Pd5SeZn (space group P4/mmm); r2SCAN; ε″ (interband, 0.5 eV): 25; ε″ (interband, 0.75 eV): 36; ε″ (interband, 1 eV): 72; ε″ (interband, 1.25 eV): 57; ε″ (interband, 1.5 eV): 46; ε″ (interband, 2 eV): 22
AlCr2GaO6 (space group R3); r2SCAN+U; F_vib(50 K): 81 meV/atom; F_vib(100 K): 80 meV/atom; F_vib(200 K): 76 meV/atom; F_vib(298 K): 65 meV/atom; F_vib(600 K): 0.0 meV/atom; F_vib(1000 K): -141 meV/atom
Ac2CClN3 (space group Cmmm); r2SCAN; mean atoms-in-molecules (AIM) basin volume for Ac: 24.0 Å³; mean atoms-in-molecules (AIM) basin volume for C: 7.2 Å³; mean atoms-in-molecules (AIM) basin volume for N: 17.9 Å³; mean atoms-in-molecules (AIM) basin volume for Cl: 31.5 Å³
CaBi2S4 (space group R-3m); r2SCAN+rVV10+SOC; hole effective mass (harmonic mean over directions): 0.587 m0
BiI6Ir (space group C2); r2SCAN+rVV10; formation energy per atom: -0.31 eV/atom
CoGa5Li (space group P4/mmm); r2SCAN; ħω_p (intraband, unscreened): 5.66 eV; lowest unscreened intraband plasma energy over electric-field directions: 5.60 eV; lowest plasmon energy: 14.56 eV; plasmonic quality factor −ε1/ε2 at 633 nm: 0.19; solar absorptance of an opaque sample: 35 %; visible transmittance T_vis at a film thickness of 10 nm: 16 %
Tl2CuInF6 (space group Fm-3m); r2SCAN+SOC; r2SCAN band gap with spin-orbit coupling: 0.86 eV
C7H2N2S2F3 (space group P-1); HSE06+D3; formation energy per atom: -0.23 eV/atom
Mo3Se8Ta (space group P-3m1); rev-vdW-DF2; DOS within ~0.4 eV of EF: 0.489 states/eV per atom
Ag2Ca5Sn5 (space group C2/m); r2SCAN; reflectance at a wavelength of 450 nm: 52 %; reflectance at a wavelength of 550 nm: 49 %; reflectance at a wavelength of 633 nm: 45 %; reflectance at a wavelength of 650 nm: 43 %
MgO8Zn7 (space group Cm), Zn_i; HSE06 (remark: further charges may be stable); (2+/+) thermodynamic transition level above the valence band edge: 2.64 eV; (2+/+) thermodynamic transition level below the conduction band edge: 0.18 eV; (+/0) thermodynamic transition level above the valence band edge: 2.77 eV; donor ionization energy (+/0): 0.04 eV
BeFe2 (space group I4/mcm), (110)-oriented surface; r2SCAN; specific surface energy: 2.73 J/m²
CdGeO3 ilmenite (space group R-3); HSE06; formation energy per atom: -1.48 eV/atom
NiO6SnTe (space group P-31c); r2SCAN+U; energy above the hull (EAH): 40 meV/atom; mass density: 6.72 g/cm^3; formation enthalpy with spin-orbit coupling: -1.443 eV/atom
lithium hexafluorotantalate (space group C2/m); PBEsol; lowest zone-centre optic mode frequency (negative when imaginary): 16.01 cm⁻¹; one-third of the trace of the high-frequency dielectric tensor: 2.065; directionally averaged long-wavelength refractive index: 1.437
Hf3N6Ta2W (space group P3m1), uniaxial [11-20] strain of -1.5%; r2SCAN; mean atomic volume: 10.9 Å³ per atom
Cs6GaInSb4 (space group P2_1/m); r2SCAN; shear modulus: 4 GPa; modulus of elasticity: 11 GPa
Rh7W (space group C2/m); r2SCAN; mean atomic volume: 13.9 Å³ per atom
C24H16F4I2N2 (space group P-1); r2SCAN+rVV10; C44: 8.6 GPa; C55: 15.1 GPa; C66: 25.2 GPa; C14: -14.6 GPa; C15: -18.4 GPa; C16: 27.9 GPa
Rh2B (space group Pbcn); r2SCAN; K0: 251 GPa
claudetite I (arsenic trioxide), positive charge carriers (holes); HSE06+SOC; peak thermoelectric power factor per relaxation time at room temperature: 10 ×10¹⁰ W/(m K² s); peak thermoelectric power factor per relaxation time at 600 K: 18 ×10¹⁰ W/(m K² s); peak thermoelectric power factor per relaxation time at 900 K: 23 ×10¹⁰ W/(m K² s)
Ag2GeS3 (space group Cm), Cd_Ag, substituted fraction x = 1/12; PBEsol; calculated maximum bandgap in the neighbourhood of the Fermi energy: 0.239 eV; calculated HOMO-LUMO gap: 0.000 eV [observed: Ag2GeS3 (Cmc21): optical gap = 2.04 eV (extrapolated as for an indirect gap, at an unstated temperature, by diffuse reflectance, on a polycrystalline sample)]
NdVGe3 (space group P63/mmc); r2SCAN; Ge 4p orbital occupancy per atom: 2.8; DOS-weighted average of E − EF over occupied Ge 4p states: -3.18 eV
Pt5SiTh (space group P4/mmm), (112)-oriented surface; r2SCAN; work function: 4.59 eV